SrSiO3 (Pm-3m), at 10 GPa
functional: r²SCAN+D4
volume per atom: 9.3 Å3/atom
experiment: SrSiO3 (C2/c) at ambient pressure: volume = 14.92 Å³/atom (293 K, diffraction)